Simulation summary

At the r2SCAN+U level, monoclinic Ba₃Mn₂Ge₄O₁₄ (C2) shows a mean-field critical temperature of 137 K, a paramagnetic Curie–Weiss temperature of 137 K and a magnon band width of 38 meV.
According to r2SCAN meta-GGA, RaSr3Sn4O12 (Amm2) has an average partial charge on radium by Bader partitioning of 1.60 e, an average partial charge on strontium by Bader partitioning of 1.64 e, an average partial charge on tin by Bader partitioning of 2.58 e and an average partial charge on oxygen by Bader partitioning of -1.40 e.
At the r2SCAN meta-GGA level, ZnCoON (P4/nmm) (at 600 K) shows a Λ_median of heat-carrying phonons of 27 nm, a median group velocity of heat-carrying phonons of 2.8 km/s and a median τ of heat-carrying phonons of 7.8 ps.
At the r2SCAN shifted to the HSE06 gap level, SrGaSbO (P63mc) shows a computed excess of the optical onset over the energy gap of 0.39 eV, a direct optical absorption coefficient α at λ = 589 nm of 3.3 per μm and a maximum theoretical PV efficiency for a 0.5-micrometer-thick absorber (direct absorption only) of 16.8 %.
At the r2SCAN meta-GGA level, monoclinic Bi₂MgPdO₆ (P2₁/c) (600 K) shows a lattice thermal conductivity along the a axis within a single 100 nm grain of 2.0 W/mK, a grain-interior phonon thermal conductivity parallel to b at 100 nm grain size of 1.5 W/mK and a grain-interior phonon thermal conductivity parallel to c at 100 nm grain size of 1.7 W/mK.
According to HSE06 hybrid DFT, beta-Ga2O3 (C2/m) has an ε_inf of 3.59, a refraction index of 1.89, a birefringence δ of 0.036, an optical reflectivity at photon energies below E_g of 0.095 and an electronic part of the polarisability (α_el) of 5.81 Å³ per formula unit. Measurements on it find an electronic permittivity of 3.57 (β) and a refractive index of 1.95 (β, at 589 nm).
According to r2SCAN+rVV10, Ba6GaI5 (C2/m) has an occupation n_5p per Ba atom of 6.0, a centre of gravity of the occupied Ba 5p states with respect to the Fermi energy of -14.92 eV, an occupation n_4s per Ga atom of 1.6, a centre of gravity of the occupied Ga 4s states with respect to the Fermi energy of -5.16 eV, an occupation n_4p per Ga atom of 3.9 and a centre of gravity of the occupied Ga 4p states with respect to the Fermi energy of -0.65 eV.
At the GGA-PBEsol level, tetragonal ordered Hf₀.₅Zr₀.₅Si₀.₅Ge₀.₅O₄ (I-4m2) shows an atomic volume of 11.2 Å³ per atom.
According to r2SCAN meta-GGA, tetragonal ordered SrPt₂Sb₀.₅As₁.₅ (P-4m2) has a g(E_F) of 0.52 per eV per atom.
According to r2SCAN+rVV10, monoclinic Cu₂CoSiS₄ (Pc) (remark: not the ground state) has a total magnetic moment per atom of 0.38 μB/atom.
According to r2SCAN meta-GGA, V6GaGe (Pm-3) has an absolute value of the nuclear quadrupole coupling constant of gallium of 0.748 MHz, a position of the highest-frequency peak in the gallium NQR spectrum of 0.375 MHz, a principal EFG component V_zz at the Ge site of 0.08 ×10²¹ V/m², an asymmetry parameter of the electric field gradient at Ge of 0.08, an absolute value of the nuclear quadrupole coupling constant of germanium of 0.368 MHz and a position of the highest-frequency peak in the germanium NQR spectrum of 0.061 MHz.
According to r2SCAN meta-GGA, tetragonal BaAg₃Ge (I4mm) has a resistivity–mean free path product along the worst axis of 27.1 ×10⁻¹⁶ Ω m².
According to HSE06 hybrid DFT, an Y atom occupying a Zr lattice site in tetragonal zirconium silicate (I4₁/amd) (remark: shallow levels aren't counted) has a max. stable charge state of 1 e and a lower limit of the stable charge-state range of -1 e.
According to HISS, cubic Rh₃In (Pm-3m) has a computed energy band gap of 0.00 eV.
At the an optimally tuned hybrid with spin-orbit coupling level, tetragonal ordered Mg₀.₂₅Zn₀.₇₅Te (I-42m) shows a computed energy band gap of 2.66 eV. When Mg0.25Zn0.75Te (alloy, F-43m) is measured, the band gap is 2.4 eV (UV-vis-NIR transmittance).
According to r2SCAN+SOC, hexagonal ordered W₀.₅Mo₀.₅Te₁.₅Se₀.₅ (P-6m2) has a conduction band spin-splitting energy of 18 meV.
At the r2SCAN+rVV10 level, orthorhombic Sr₆SbSe₄ (Cmcm) shows a Sr 4d projected DOS at the Fermi level (states/eV per Sr atom) of 0.029, a Sb 5s projected DOS at the Fermi level (states/eV per Sb atom) of 0.00, a Sb 5p projected DOS at the Fermi level (states/eV per Sb atom) of 0.015 and a Se 4p projected DOS at the Fermi level (states/eV per Se atom) of 0.001.
At the r2SCAN meta-GGA level, trigonal Ag₃O (P-31m) shows a vibrational contribution to the free energy at 50 K of 28 meV per atom, a vibrational contribution to the free energy at 100 K of 23 meV per atom, a vibrational contribution to the free energy at 200 K of 0.0 meV per atom, a vibrational contribution to the free energy at 298 K of -34 meV per atom, a vibrational contribution to the free energy at 600 K of -181 meV per atom and a vibrational contribution to the free energy at 1000 K of -435 meV per atom.
At the r2SCAN meta-GGA level, tetragonal Ca₂Pt₄ZnGa₃ (P-4m2) shows an ε″ (interband, 0.5 eV) of 94, an ε″ (interband, 0.75 eV) of 55, an ε″ (interband, 1 eV) of 41, an ε″ (interband, 1.25 eV) of 30, an ε″ (interband, 1.5 eV) of 25 and an ε″ (interband, 2 eV) of 15.
According to DFT-LDA, tetragonal TiVNi (I4mm) (at the lattice parameters of TiNbNi) has a N(E) within ~0.2 eV of E_F of 1.073 states/eV per atom and a ⟨v_F⟩ of 2.144 10⁵ m/s.
At the r2SCAN+U level, trigonal PaGeMoO₆ (P-31c) shows an electron effective mass in the ab plane of 37 m0.
According to r2SCAN+rVV10, triclinic C₆H₇N₃OS (P-1) has an energy above the ground-state hull of 210 meV per atom, a cohesive energy of 4.74 eV per atom and a mass density of 1.68 g/cm³.
According to r2SCAN meta-GGA, SrMnRhO6 (P312) has a normalized volume derivative of the magnetic moment, (V/M)(dM/dV) of 0.34 and a bulk modulus under hydrostatic loading of 99.2 GPa.
According to GGA-PBEsol, orthorhombic Co₃P₄ (Immm) (remark: doubtful: the cells may differ in a second way, such as a distortion that only some of them made, so their differences needn't come from the stated change) has an atomic volume of 12.5 Å³ per atom.